Br3 N1 Nd1 Y1 (C2/m, #12) | r²SCAN+rVV10 | hole density of states mass 6.7 m_e | effective density of valence states at 300 K 4.4e+20 per cm³ | distance to the next valence band 0.38 eV
Al1 As1 Ga2 Sb2 (P3m1, #156), +1.5% uniaxial strain along [0001] | r²SCAN | lowest optical phonon at the zone centre (negative if imaginary) 48.29 cm⁻¹
CaF2 (Fm-3m) | GW (G0W0@r²SCAN) | theoretical band gap 11.63 eV [measured: band gap 12.0 eV]
Al1 In2 S6 Y1 (C2/c, #15) | r²SCAN+rVV10 | mean Bader basin volume (Y) 15.1 Å³ | mean Bader basin volume (In) 17.3 Å³ | mean Bader basin volume (Al) 5.6 Å³ | mean Bader basin volume (S) 31.4 Å³
Bi3 La4 Ni4 Sb5 (P-4m2, #115) | r²SCAN+rVV10 | wavelength (dip in reflectance) 420 nm | reflectance (dip in reflectance) 38 %
Ag1 In1 Zn4 (F-43m, #216) | r²SCAN | colour CIELAB (L*) 94 | colour CIELAB (a*) 0.00 | colour CIELAB (b*) 1 | colour CIELAB (C*) 1
Mn3 Nb2 V1 (P4/mmm, #123) | r²SCAN | density of states within about 0.2 eV of the Fermi level 0.315 states/eV per atom
Mg1 Ru2 Sb2 (I4/mmm, #139) | r²SCAN | interband ε2 (0.5 eV) 18 | interband ε2 (0.75 eV) 19 | interband ε2 (1 eV) 17 | interband ε2 (1.25 eV) 13 | interband ε2 (1.5 eV) 15 | interband ε2 (2 eV) 19
K3Be2F8 (R-3m) | r²SCAN | net moment 0.08 μB per atom
Cd1 Pb6 S1 Te6 (R3m, #160) | PET-OMAD-S (machine-learned potential) | volume 31.3 Å³ per atom
zincblende indium phosphide, diffusion of interstitial C, neutral, unpaired electrons: 2 | r²SCAN (remark: If the spin changes on the way, to 0 unpaired electrons, the barrier in r2SCAN could be as low as 1.05 eV; If the spin changes on the way, to 0 unpaired electrons, the barrier in HSE06 could be as low as 1.12 eV) | migration barrier (in all three dimensions) 1.26 eV
Au6 In1 Mn1 (C2/m, #12) | r²SCAN | resistivity times mean free path along worst axis 13.2 ×10⁻¹⁶ Ω m² | spin polarisation of current 37 %